Computed values

Crystal  Symmetry  System  expt.  Method  Remark  Maximum zone-center phonon frequency (no LO-TO splitting) [cm^-1]
NiAg7  Fm-3m  -  -  DFT-PBEsol  without LO-TO splitting  204
NbSb2 (niobium diantimonide)  C2/m  -  -  DFT-r2SCAN  without LO-TO splitting  245
RuGe2  C2/m  under 5 GPa  -  PET-OMAD-S (machine-learned potential)  without LO-TO splitting  349
RbHgP  P4/nmm  -  -  optPBE-vdW  without LO-TO splitting  208
TiPtAuCu  I-4m2  -  -  DFT-r2SCAN  without LO-TO splitting  230
zinc-blende indium(III) antimonide  F-43m  -  highest zone-centre phonon 180 cm⁻¹ (zinc blende, Raman spectroscopy)  r2SCANh  without LO-TO splitting  178
scheelite-type potassium tetraoxotechnetate(VII)  -  -  -  DFT-PBEsol  without LO-TO splitting  922
Ti2InAlC  P4/mmm  -  -  DFT-PBEsol  without LO-TO splitting  743
Mg2GeO4 (magnesium orthogermanate)  Fd-3m  -  highest zone-centre phonon 777 cm⁻¹ (powder, Raman)  HISS  without LO-TO splitting  818
Ca2ScNbO6  Fm-3m  -  -  SevenNet-0 (machine-learned potential)  without LO-TO splitting  865
Cs3TaS4  Pnma  -  -  r2SCAN+rVV10  without LO-TO splitting  443
Hf2TiS3Se3  P3m1  -  -  r2SCAN+rVV10  without LO-TO splitting  331
NaCrTiS4  Cm  at 2.5 GPa  -  DFT-r2SCAN  without LO-TO splitting  401
B1 calcium sulphide  -  -  highest zone-centre phonon 229 cm⁻¹ (single crystal, infrared reflection)  DFT-PBEsol  without LO-TO splitting  230
Rb2PbSe2O8  R-3m  -  -  DFT-PBEsol  without LO-TO splitting  882
PtTe2F  C2/m  -  -  r2SCAN+rVV10  without LO-TO splitting  383
ZnO (zinc(II) oxide)  P6_3mc  -  -  DFT (LDA)  without LO-TO splitting  562
Cr2O3  R-3c  -  -  r2SCAN+U  without LO-TO splitting  678
FrYSe2  R-3m  +0.8% uniaxial strain along [11-20]  -  DFT-PBEsol  without LO-TO splitting  199
Cu2CoSnS4 (CCoTS)  I-42m  -  -  PET-OMat, harmonic, on a structure that the potential relaxed and DFT didn't  without LO-TO splitting  318
LaHgPO  P4/nmm  -  -  MACE-MPA-0 (machine-learned potential)  without LO-TO splitting  395
SrMgZn2F8  Cmmm  -  -  DFT-r2SCAN  without LO-TO splitting  511
PbZn3Se4  P-43m  in the PbZn3S4 lattice  -  DFT-HSE06  without LO-TO splitting  247
NbTaAl2  Cmmm  -  -  PET-OMAD-S (machine-learned potential)  without LO-TO splitting  333